Calculated properties

We ran DFT-HSE06 on an As–As defect pair (As_Si–As_Si) in Si-I and found that its pairing energy for Fermi level at the valence band maximum (isolated defects minus complex) is -0.72 eV, its pairing energy for Fermi level in the middle of the gap (isolated defects minus complex) is -0.71 eV, its pairing energy for Fermi level at the conduction band minimum (isolated defects minus complex) is 0.16 eV and its pairing energy for neutral defects (isolated defects minus complex) is 0.16 eV.

When BaNiTiO4 (P1) is calculated with r²SCAN+U, the maximum atomic magnetic moment μ_max is 1.65 μ_B, the magnetic polarization J is 0.00 T and the FM stabilisation energy against the most favourable competing order is -99 meV per magnetic atom.

We ran r²SCAN+rVV10 on Ni3Ge(100) on top of LaCuO3(01-12) and found that its interfacial work of separation is 4.10 J/m^2, its smallest cross-interface atomic separation is 1.86 angstrom and its work function of Ni3Ge minus that of LaCuO3 is -1.18 eV.

When Mg12C15H16Cl24 (P3) is calculated with DFT-HSE06, the theoretical minimum direct energy gap is 2.75 eV.

When BeZn2S3 (Imm2) is calculated with DFT-r2SCAN, the longest Be–neighbour distance in the first coordination sphere is 2.171 angstrom.

We ran optB88-vdW on TiAlSe (P4/nmm) and found that its density of states within about 0.2 eV of the Fermi energy is 0.698 states/eV per atom.

When Al2Te2IBr (Cm) is calculated with DFT-r2SCAN, the Frohlich parameter (hole) is 1.4 and the electron Fröhlich coupling constant is 1.1.

Measurements on SrFeO3 (Pm-3m) find a saturation moment per atom of 0.7 μB (in a saturating field, 4 K, pulsed-field magnetization along [111]). We ran HSE12s on cubic perovskite SrFeO3 (Pm-3m) (spins up-up-down) and found that its magnetic moment per atom is 0.27 μ_B/atom.

We ran r²SCAN+rVV10 on (Y2O3)0.543(Sc2O3)0.181(ZrO2)0.155(HfO2)0.121 glass (remark: a learned potential made the glass) and found that its Born effective charge averaged over Hf atoms is 4.68 e, its Born effective charge averaged over O atoms is -2.46 e, its Born effective charge averaged over Sc atoms is 3.60 e, its Born effective charge averaged over Y atoms is 3.75 e and its Born effective charge averaged over Zr atoms is 4.76 e.

We ran r²SCAN+D4 on ordered MgSe0.5S1.5 (Pm) and found that its conduction-band effective mass is 0.30 m_0.

We ran DFT-r2SCAN on La3ScP5 (P6_3/mcm) and found that its Re(ε) at 633 nm is 11 and its imaginary relative permittivity (2nk) at 633 nm is 8.6.

When post-perovskite NaZnF3 (Cmcm) (at 300 K) is calculated with DFT-r2SCAN, the percentage ratio of third-order to harmonic forces under classical thermal sampling is 25, the four-phonon share of heat-carrying phonon scattering in per cent is 20 and the wave-like tunneling share of κL in percent is 19.

When a neutral Ga-on-In antisite (site 4 of 5) in In5GaTeSe5 (P3m1) (supercell of 36 atoms) is calculated with DD-r²SCANH, the theoretical largest eigenvalue gap in the neighborhood of the Fermi level is 1.112 eV and the theoretical gap between the highest occupied and lowest unoccupied levels is 1.112 eV.

When YMg3Rh (P21/m) is calculated with DFT-r2SCAN, the average QTAIM charge of Y is 1.50 e, the average QTAIM charge of Mg is 0.74 e and the average QTAIM charge of Rh is -3.72 e.

In experiments on LaF3 (P-3c1), the band gap is 9.7 eV. We ran GW (G₀W₀@r²SCAN) on LaF3 (P6_3/mmc) and found that its theoretical minimum direct energy gap is 11.61 eV, its QP renormalization factor Z_VBM is 0.79, its CBM quasiparticle weight Z is 0.85, its theoretical band gap in the presence of spin-orbit coupling is 11.22 eV and its theoretical lowest direct bandgap including spin-orbit interaction is 11.50 eV.

We ran r²SCAN+SOC on p-type conduction in BiRhSe (P2_13) (remark: The undoped crystal's own electrons and holes change the coefficient by 10 μV/K or more up to 10¹⁸ per cm³ at 300 K, up to 10¹⁹ at 600 K and up to 10²⁰ at 900 K, and the second set's often at heavier doping and lower temperature too. Those values hang on the gap, and on giving electrons and holes the same relaxation time. r2SCAN usually makes a gap too narrow. HSE06 gives these bands a gap of 0.54 eV) and found that its thermoelectric power at 600 K and a carrier density of 1e+18 cm⁻³ is 128 μV/K, its thermoelectric power at 600 K and a carrier density of 1e+19 cm⁻³ is 250 μV/K, its thermoelectric power at 600 K and a carrier density of 1e+20 cm⁻³ is 237 μV/K and its thermoelectric power at 600 K and a carrier density of 1e+21 cm⁻³ is 89 μV/K.

As measured, unstrained HfSiO4 (amorphous) has a band gap of 6.0 eV. When HfSiO4 (F-43m) (uniaxial strain ε = +2.4% along [110]) is calculated with evGW0@r²SCAN, the theoretical energy gap is 7.39 eV.

When Mn6FeSnN2 (P4/mmm) is calculated with r²SCAN+SOC, the orbital moment μL of N for spins parallel to the c axis is -0.002 μ_B and the orbital magnetic moment of nitrogen with spins along the a axis is -0.001 μ_B.

We ran r²SCAN+U+rVV10 on NiTcI6 (P-31m) and found that its ΔEf is -0.22 eV atom⁻¹.

When TaWTi2Si4 (Pmm2) is calculated with SevenNet-l3i5 (machine-learned potential), the Voigt–Reuss–Hill shear modulus is 62.77 GPa, the modulus of elasticity (Hill average) is 165.4 GPa, the ν_VRH is 0.318, the longitudinal sound velocity vl (polycrystalline) is 5.485 km s⁻¹, the polycrystalline transverse sound velocity is 2.835 km s⁻¹ and the Debye temperature from elastic wave velocities is 381.3 K.

When NaCuHfS3 (P2_1/m) is calculated with DFT-r2SCAN, the electron effective mass mn* (density of states) is 1.2 m_0, the effective DOS Nc (T = 300 K) is 3.1e+19 cm^-3, the gap to the next-higher conduction band is 0.36 eV, the hole effective mass is 1.1 m_0, the mdh* is 2.5 m_0 and the 300 K effective density of valence-band states NV is 1e+20 cm^-3.

In the lab, unstrained MgSiO3 (R-3) shows a highest zone-centre phonon of 802 cm⁻¹ (powder, 293 K, Raman spectroscopy). When ilmenite-type MgSiO3 (strained +2.25% in shear between [11-20] and [0001]) is calculated with DFT-r2SCAN (remark: without LO-TO splitting), the ω_max(Γ) is 809 cm^-1.

We ran DFT-HSE06 on a neutral Ga vacancy (site 1 of 3) in InGa3Al3N7 (R3m) (42-atom cell) and found that its theoretical largest eigenvalue gap in the neighborhood of the Fermi level is 1.050 eV, its theoretical gap between the highest occupied and lowest unoccupied levels is 0.511 eV, its total magnetic moment per cell is 3 μ_B and its largest local spin magnetic moment μ_spin is 0.626 μ_B.

When Mn3Pd4Ag (Pmmm) is calculated with DFT-r2SCAN, the maximum ρλ over the transport axes is 29.9 ×10⁻¹⁶ Ω m² and the current spin polarisation P is 36 %.

When GaP/AlAs1−xPx (x = 0.5) (substrate: GaP(001)) is calculated with HSE06+SOC, the conduction band step from GaP to AlAs0.5P0.5 is -0.565 eV, the valence band step from AlAs0.5P0.5 to GaP is 0.199 eV, the theoretical bandgap of GaP is 2.218 eV and the theoretical bandgap of AlAs0.5P0.5 is 1.852 eV.

We ran EAM (force field) on Fe4Pt (I4/m) and found that its average volume per atom is 11.5 Å3/atom.

We ran DFT (LDA) on beta-TiBr3 (P63/mcm) (at 1 GPa) and found that its largest local spin magnetic moment μ_spin is 0.000 μ_B.

When Cu4ZnAl3 (Pmma) is calculated with DFT-r2SCAN, the width of the photon-energy range with hyperbolic dispersion is 0.00 eV and the average interband dielectric loss factor ε″ over the 800–2500 nm band is 26.

We ran DFT-r2SCAN on Ca2LaPd (Cmcm) and found that its Pugh's ratio B/G is 1.94, its speed of longitudinal sound waves is 3.31 km s⁻¹, its vt is 1.83 km s⁻¹, its mean sound speed is 2.04 km s⁻¹, its Debye characteristic temperature is 190 K and its amorphous limit of the lattice thermal conductivity is 0.38 W/(m·K).

We ran r²SCAN+rVV10 on (Al2O3)0.6(TeO2)0.4 glass (remark: a learned potential made the glass; this method failed its lab check; its conductivities tend to be low) and found that its vibrational thermal conductivity at 600 K in the Allen–Feldman model is 1.17 W/(m·K).

We ran r²SCAN+U on K2Np2O7 (Imma) and found that its average volume per atom is 16.6 Å3/atom.

We ran HISS+SOC on the (001) face of PtS2 (Fd-3m) (10.0 Å thin film) and found that its surface ionization energy is 6.52 eV.